Simulation summary

Formula; Space group; Functional; Remark; Result; experiment
InxGa1−xSb (x = 0.9375)/InxAl1−xSb (x = 0.1875) heterojunction, (110) orientation, at the in-plane lattice constant of In0.5Al0.5Sb; -; HSE06 + SOC; -; "band offset CBM(second layer) − CBM(first layer) 0.642 eV; calculated Eg(second layer) 1.211 eV"; -
TiRhCoTl; F-43m; DFT (PBEsol); -; cell volume per atom 14.9 Å³ per atom; -
calcium orthosilicate; No. 33; HSE06 hybrid DFT; -; calculated Eg 6.09 eV; -
Al3BO6; No. 62; r2SCAN meta-GGA; -; cell volume per atom 8.3 Å³ per atom; -
crystalline Ti3Tl on amorphous ZrO2; -; r²SCAN with HSE06 band edges; "a learned potential made the glass; doubtful"; p-SBH 4.293 eV; -
La4Ag3Zn2; No. 164; r2SCAN meta-GGA; -; E_form -0.23 eV atom⁻¹; -
winstanleyite (titanium tellurite); -; HSE06 hybrid DFT; -; cell volume per atom 14.3 Å³ per atom; volume 13.71 Å³/atom (296 K, diffraction)
GaSn2Bi; R3m; r²SCAN+rVV10; -; incompressibility 45 GPa; -